DFT results

tetragonal Zn3WN4 (zinc tungsten nitride) (I-42m); r2SCAN; vibrational entropy (50 K): 11.2 J/(mol K); vibrational entropy (100 K): 44.8 J/(mol K); vibrational entropy (200 K): 110.4 J/(mol K); vibrational entropy (298 K): 164.8 J/(mol K); vibrational entropy (600 K): 282.4 J/(mol K); vibrational entropy (1000 K): 379.2 J/(mol K)
hexagonal Ti2AlB6 (titanium aluminum boride) (P6/mmm); r2SCAN; energy above hull: 41 meV/atom; cohesive energy: 6.29 eV/atom; states at Fermi level: 0.16 per eV per atom; unenhanced Sommerfeld coefficient: 3.51 mJ/(mol K²); density: 4.07 g/cm³
rutile hafnium(IV) oxide (HfO2) (P42/mnm); r2SCAN, harmonic, at constant volume; harmonic heat capacity at 298 K by r2SCAN: 57.6 J/(mol K) [measured: HfO2 (phase not stated): heat capacity 60.3 J/(mol K) (298 K)]
Ag2AuAl (C2/m); r2SCAN; energy above hull: 74 meV/atom; cohesive energy: 3.33 eV/atom; states at Fermi level: 0.24 per eV per atom; unenhanced Sommerfeld coefficient: 2.28 mJ/(mol K²); density: 10.99 g/cm³; formation energy with spin-orbit coupling: -0.143 eV/atom
beta-tellurium(IV) oxide (TeO2) (Pbca); r2SCAN+rVV10; isochoric heat capacity (50 K): 13.2 J/(mol K); isochoric heat capacity (100 K): 26.4 J/(mol K); isochoric heat capacity (200 K): 45.9 J/(mol K); isochoric heat capacity (298 K): 57.3 J/(mol K); isochoric heat capacity (600 K): 69.3 J/(mol K); isochoric heat capacity (1000 K): 72.6 J/(mol K) [measured: TeO2 (P41212): heat capacity 15.89 cal/(mol K) (298 K)]
monoclinic Sc-Al-Sn compound Sc8Al2Sn (C2/m); r2SCAN; energy above hull: 69 meV/atom; cohesive energy: 4.21 eV/atom; states at Fermi level: 0.60 per eV per atom; unenhanced Sommerfeld coefficient: 15.7 mJ/(mol K²); density: 3.61 g/cm³; formation energy with spin-orbit coupling: -0.329 eV/atom
cubic Ga4BiAs3 (gallium bismuth arsenide) (P-43m); r2SCAN+rVV10; vibrational entropy (50 K): 38.4 J/(mol K); vibrational entropy (100 K): 104.0 J/(mol K); vibrational entropy (200 K): 210.4 J/(mol K); vibrational entropy (298 K): 283.2 J/(mol K); vibrational entropy (600 K): 418.4 J/(mol K); vibrational entropy (1000 K): 519.2 J/(mol K)
tetragonal MgNi2Si2 (magnesium nickel silicide) (I4/mmm); PBEsol+DMFT; electronic heat capacity coefficient γ: 5.995 mJ/(mol K²)
CaCuO2 (P4/mmm); PBEsol+DMFT; electronic heat capacity coefficient γ: 3.808 mJ/(mol K²)
tetragonal Ti-Rh-Ga compound TiRh4Ga3 (P4/mmm); r2SCAN; energy above hull: 8 meV/atom; cohesive energy: 5.20 eV/atom; states at Fermi level: 0.41 per eV per atom; unenhanced Sommerfeld coefficient: 7.68 mJ/(mol K²); density: 10.07 g/cm³
SrFe2As2 (I4/mmm); r2SCAN; isochoric heat capacity (50 K): 40.5 J/(mol K); isochoric heat capacity (100 K): 82.0 J/(mol K); isochoric heat capacity (200 K): 110.5 J/(mol K); isochoric heat capacity (298 K): 118.0 J/(mol K); isochoric heat capacity (600 K): 123.0 J/(mol K); isochoric heat capacity (1000 K): 124.0 J/(mol K)
rhombohedral CsNiS2 (cesium nickel sulfide) (R-3m); PBEsol+DMFT; electronic heat capacity coefficient γ: 21.328 mJ/(mol K²)
cubic Ca-La-Rh compound CaLa3Rh (Pm-3m); r2SCAN; energy above hull: 78 meV/atom; cohesive energy: 4.17 eV/atom; states at Fermi level: 1.43 per eV per atom; unenhanced Sommerfeld coefficient: 16.80 mJ/(mol K²); density: 4.98 g/cm³
tetragonal CaLaPd5Ge2 (calcium lanthanum palladium germanide) (P4/mmm); r2SCAN; energy above hull: 40 meV/atom; cohesive energy: 4.59 eV/atom; states at Fermi level: 0.40 per eV per atom; unenhanced Sommerfeld coefficient: 8.46 mJ/(mol K²); density: 8.46 g/cm³
monoclinic iridium ditelluride (IrTe2) (C2); r2SCAN+rVV10; energy above hull: 32 meV/atom; cohesive energy: 4.51 eV/atom; states at Fermi level: 0.25 per eV per atom; unenhanced Sommerfeld coefficient: 1.80 mJ/(mol K²); density: 10.17 g/cm³; formation energy with spin-orbit coupling: -0.297 eV/atom [measured: IrTe2 (C2/m): Sommerfeld coefficient 1.8 mJ/(mol K²) (at low temperatures, from the heat capacity, on a polycrystal); IrTe2 (P-3m1): density 10.3 g/cm³ (X-ray density)]
tetragonal Hf-Ir compound Hf3Ir (I-42m); a learned potential, harmonic, on a structure that the potential relaxed and DFT didn't; ratio of the lowest phonon gap's upper edge to its lower (1 if there is no gap) by a learned potential: 1; zero-point energy by a learned potential: 19.5 meV per atom; vibrational entropy at 298 K by a learned potential: 175.6 J/(mol K)
Eu2Cu6P5 (I4/mmm); r2SCAN; isochoric heat capacity (50 K): 103 J/(mol K); isochoric heat capacity (100 K): 202 J/(mol K); isochoric heat capacity (200 K): 278 J/(mol K); isochoric heat capacity (298 K): 302 J/(mol K); isochoric heat capacity (600 K): 318 J/(mol K); isochoric heat capacity (1000 K): 322 J/(mol K)
Ba2NiAuAs2 (P-6m2); r2SCAN+rVV10; energy above hull: 79 meV/atom; cohesive energy: 4.13 eV/atom; states at Fermi level: 0.40 per eV per atom; unenhanced Sommerfeld coefficient: 5.70 mJ/(mol K²); density: 7.37 g/cm³; formation energy with spin-orbit coupling: -0.917 eV/atom
monoclinic La2YTa2SbO12 (C2/c); a learned potential, harmonic, at constant volume, on a structure that the potential relaxed and DFT didn't; harmonic heat capacity at 298 K by a learned potential: 342 J/(mol K)
monoclinic Au8Ge2Bi (C2/m); r2SCAN; energy above hull: 105 meV/atom; cohesive energy: 3.30 eV/atom; states at Fermi level: 0.36 per eV per atom; unenhanced Sommerfeld coefficient: 9.3 mJ/(mol K²); density: 14.48 g/cm³; formation energy with spin-orbit coupling: 0.113 eV/atom
tetragonal Zr-Pt-Au compound ZrPtAu (I4mm); r2SCAN; energy above hull: 16 meV/atom; cohesive energy: 5.89 eV/atom; states at Fermi level: 0.35 per eV per atom; unenhanced Sommerfeld coefficient: 2.46 mJ/(mol K²); density: 14.82 g/cm³; formation energy with spin-orbit coupling: -0.955 eV/atom
Ca2FeAlO5 (Ima2); r2SCAN+U; isochoric heat capacity (50 K): 19.8 J/(mol K); isochoric heat capacity (100 K): 68.4 J/(mol K); isochoric heat capacity (200 K): 136.8 J/(mol K); isochoric heat capacity (298 K): 171.9 J/(mol K); isochoric heat capacity (600 K): 207.9 J/(mol K); isochoric heat capacity (1000 K): 217.8 J/(mol K)
CsCl-type ZrRu; PBEsol; mean linear thermal expansion coefficient at 300 K: 6.370 10⁻⁶/K; mean Grüneisen parameter at 300 K: 1.631; heat capacity at constant pressure at 300 K: 47.94 J/(mol K); entropy at 298.15 K: 63.10 J/(mol K)
tetragonal TaNi2Ge3 (tantalum nickel germanide) (P4/mmm); PBEsol+DMFT; electronic heat capacity coefficient γ: 9.102 mJ/(mol K²)
tetragonal Y-Mn-Al compound YMn4Al8 (I4/mmm); r2SCAN; energy above hull: 0.0 meV/atom; cohesive energy: 3.89 eV/atom; states at Fermi level: 0.30 per eV per atom; unenhanced Sommerfeld coefficient: 9.1 mJ/(mol K²); density: 4.33 g/cm³
tetragonal Ba-Rh-Sn compound BaRhSn5 (P4/mmm); r2SCAN; energy above hull: 114 meV/atom; cohesive energy: 3.76 eV/atom; states at Fermi level: 0.27 per eV per atom; unenhanced Sommerfeld coefficient: 4.48 mJ/(mol K²); density: 7.55 g/cm³; formation energy with spin-orbit coupling: -0.357 eV/atom
monoclinic PdAs4 (palladium arsenide) (P21/c); r2SCAN; energy above hull: 43 meV/atom; cohesive energy: 3.28 eV/atom; states at Fermi level: 0.35 per eV per atom; unenhanced Sommerfeld coefficient: 4.15 mJ/(mol K²); density: 6.63 g/cm³
hexagonal ScNbB4 (scandium niobium boride) (P6/mmm); r2SCAN; energy above hull: 28 meV/atom; cohesive energy: 6.81 eV/atom; states at Fermi level: 0.15 per eV per atom; unenhanced Sommerfeld coefficient: 2.10 mJ/(mol K²); density: 5.27 g/cm³
tetragonal Sc-Hf-Ta-Co compound Sc4HfTaCo6 (I4/mmm); PBEsol+DMFT; electronic heat capacity coefficient γ: 49.63 mJ/(mol K²)
tetragonal Mg-In-Sn compound Mg2InSn2 (P4/mbm); r2SCAN; energy above hull: 137 meV/atom; cohesive energy: 2.49 eV/atom; states at Fermi level: 0.34 per eV per atom; unenhanced Sommerfeld coefficient: 3.95 mJ/(mol K²); density: 5.31 g/cm³; formation energy with spin-orbit coupling: -0.019 eV/atom
(110)-oriented tetragonal Zr-Mn-Au compound Zr3Mn2Au surface (P4/mmm), 4.5 Å thick; PBEsol+DMFT; electronic heat capacity coefficient γ: 16.266 mJ/(mol K²)
tetragonal Ca-Mg-Pd compound Ca2MgPd (P4/mmm); r2SCAN; energy above hull: 95 meV/atom; cohesive energy: 2.86 eV/atom; states at Fermi level: 0.69 per eV per atom; unenhanced Sommerfeld coefficient: 6.48 mJ/(mol K²); density: 3.33 g/cm³